First-principles data

La6Ge2PTe3 (No. 12) by r²SCAN+rVV10 => reflectance at a wavelength of 450 nm 34 %, reflectance at a wavelength of 550 nm 31 %, reflectance at a wavelength of 633 nm 28 %, reflectance at a wavelength of 650 nm 28 %
PdTiO4 (No. 109), Ni substitutional on Ti by r²SCAN with HSE06 band edges (remark: further charges may be stable) => ε(-1/0) − E_v 1.26 eV, E_c − ε(-1/0) 0.90 eV, ε(-2/-1) − E_v 1.42 eV, E_c − ε(-2/-1) 0.74 eV
As29Se71 glass by r²SCAN+rVV10 (remark: a learned potential made the glass; this method failed its lab check; its conductivities tend to be low) => Allen–Feldman thermal conductivity κ_AF at T = 100 K 0.131 W/(m K), Allen–Feldman thermal conductivity κ_AF at T = 150 K 0.138 W/(m K), Allen–Feldman thermal conductivity κ_AF at T = 200 K 0.142 W/(m K), Allen–Feldman thermal conductivity κ_AF at T = 250 K 0.143 W/(m K), Allen–Feldman thermal conductivity κ_AF at T = 400 K 0.145 W/(m K), Allen–Feldman thermal conductivity κ_AF at T = 500 K 0.146 W/(m K)
Cs2UO2F4 (No. 12) by r²SCAN shifted to the HSE06 gap with spin–orbit coupling => direct absorption onset at α = 1 μm⁻¹ 5.96 eV, theoretical excess of the optical onset over the energy gap 1.24 eV, direct absorption onset at α = 10 μm⁻¹ 6.41 eV, α at 589 nm (direct transitions only) 0.00 per μm, ideal solar cell efficiency for a 0.5 μm thick absorber with direct absorption only 0.0 %
C15H8F2O (Pmn21) by r²SCAN+rVV10 => mean atomic volume 10.5 Å³ per atom
TiNb2Ru (No. 216), at a pressure of 9 GPa by PBEsol => theoretical band-gap energy 0.00 eV
Cu2CdSiTeSe3 (No. 8) by r2SCAN => electron polaron coupling constant α 0.202, E_b (electron polaron) 4.7 meV, electron-polaron mass m_pol 0.11 m₀, Frohlich coupling strength for holes 0.466, hole-polaron binding energy E_b 11 meV, average LO phonon energy 23 meV
Ca8RhPd2 (Cm) by r2SCAN => Ca 3d contribution to N(E_F) in states per eV per Ca atom 0.41, Rh 4d contribution to N(E_F) in states per eV per Rh atom 0.22, Pd 4d contribution to N(E_F) in states per eV per Pd atom 0.067
InNi4Ga3 (R-3m) by MACE-MPA-0 (machine-learned potential) => modulus of rigidity (Hill average) 26.35 GPa, E_Hill 73.90 GPa, C11 213.2 GPa, C12 115.2 GPa, C13 103.3 GPa, C33 124.9 GPa
CoIr3 (No. 166) by r2SCAN => resistivity–mean free path product along the worst axis 7.65 ×10⁻¹⁶ Ω m², spin polarisation of the current 2 %
YInO3 (P63cm) by r2SCAN => refractive index n_⊥ for polarisation normal to c 2.004, n_c 2.033
Zn2WO4 (C2/c), Nb on W's site by a hydrogen-like model (on r²SCAN's band mass) (remark: a hydrogen-like estimate) => acceptor CTL w.r.t. VBM 0.02 eV, deepest defect transition level, from the nearer of the VBM and CBM 0.02 eV
CsHTe (P21/m) by HSE06 => theoretical band-gap energy 3.39 eV
LaCuSb (P-6m2) by r2SCAN => occupation n_5d per La atom 2.2, E_F-referenced center of mass of the occupied La 5d partial DOS -2.18 eV, occupation n_4f per La atom 0.1, E_F-referenced center of mass of the occupied La 4f partial DOS -2.10 eV, occupation n_3d per Cu atom 9.7, E_F-referenced center of mass of the occupied Cu 3d partial DOS -3.36 eV
PtCr2O6 (Pnnm) by r²SCAN+U => Pt 5d contribution to N(E_F) in states per eV per Pt atom 0.20, Cr 3d contribution to N(E_F) in states per eV per Cr atom 0.19, O 2p contribution to N(E_F) in states per eV per O atom 0.12
HfGe2 (Fddd) by PET-OMat-S (machine-learned potential) => mean atomic volume 17.9 Å³ per atom [measured: HfGe2 (Cmcm): volume = 18.03 Å³/atom (diffraction)]
Hf2NbSn (No. 123) by r2SCAN => ε_2 at 3 eV excluding the intraband (Drude) term 18, ε_2 at 5 eV excluding the intraband (Drude) term 9.3
BaBe5 (No. 191) by PBEsol => mean atomic volume 13.8 Å³ per atom
Ba5Si2N6 (No. 19) by r2SCAN => bulk modulus 68 GPa
SrTiO3 (Imma), interstitial Sr, in the growth that favours it most by r²SCAN with HSE06 band edges (remark: By its imaginary polar vibration the perfect crystal would distort at 0 K, and these numbers are for the undistorted form) => defect formation energy with E_F halfway between the VBM and CBM 3.45 eV
Ta3FeRh2 (P4/mmm), on the lattice of Hf3FeRh2 by SevenNet-0 (machine-learned potential) (remark: doubtful: it relaxed to a cell whose proportions differ from the given one's by over 8%; without LO-TO splitting) => ω_max(Γ) 144 cm⁻¹
CuAlTe2 (001)/SnO (001) interface by r²SCAN+rVV10 => shortest interatomic distance across the interface 3.90 Å
La4Zr3O12 (No. 2), T/K = 600 by r2SCAN => single-grain lattice thermal conductivity κ_l (a axis, 100 nm grain) 2.0 W/(m K), intragrain lattice thermal conductivity along b for a grain size of 100 nm 2.3 W/(m K), intragranular κ_lat along the c axis (grain size 100 nm) 1.9 W/(m K)
NdNi2Si2 (No. 139) by r2SCAN => Nd 5d contribution to N(E_F) in states per eV per Nd atom 0.68, Ni 3d contribution to N(E_F) in states per eV per Ni atom 0.74, Si 3p contribution to N(E_F) in states per eV per Si atom 0.33
calcium pyrotantalate (No. 63) by r2SCAN => electron effective mass 0.76 m₀
YbRe3O12 (P63/m) by r2SCAN => electron effective mass along the c axis 26 m₀
Mg2NbPd3 (No. 123), biaxially strained by +2% in the (100) plane by PBEsol => softest optical mode frequency at q = 0 (negative if unstable) 77.13 cm⁻¹
AcRh2O6 (No. 162) by HSE06 => maximum magnitude of the atomic-sphere moment μ(Rh) 0.68 Bohr magnetons, maximum magnitude of the atomic-sphere moment μ(O) 0.20 Bohr magnetons
ScInTeSe (10-17) (No. 160) by r2SCAN => surface energy σ 0.26 J m⁻²
defect chalcopyrite CdAl2Se4 (I-4) by r²SCAN+rVV10 and r²SCAN => max. thickness-shear k² 2.1 %, maximum e_31,f of a clamped film 0.22 C/m², maximum piezoelectric energy-harvesting figure of merit (FOM) 0.65 GPa
GdAl3 (No. 166) by r2SCAN => G 55.3 GPa, modulus of elasticity in tension 132 GPa, Poisson ratio (ν) 0.20, density 5.04 g/cm3, bulk modulus (K) 71.4 GPa, Ranganathan–Ostoja-Starzewski anisotropy index 0.39 [measured: GdAl3 (P63/mmc): density = 4.979 g/cm³ (X-ray density)]
RbLi2BiBr3Cl3 (P1), +1% biaxial strain in the (100) plane, other dimensions held by MS-PBEl => theoretical minimum direct band gap 3.927 eV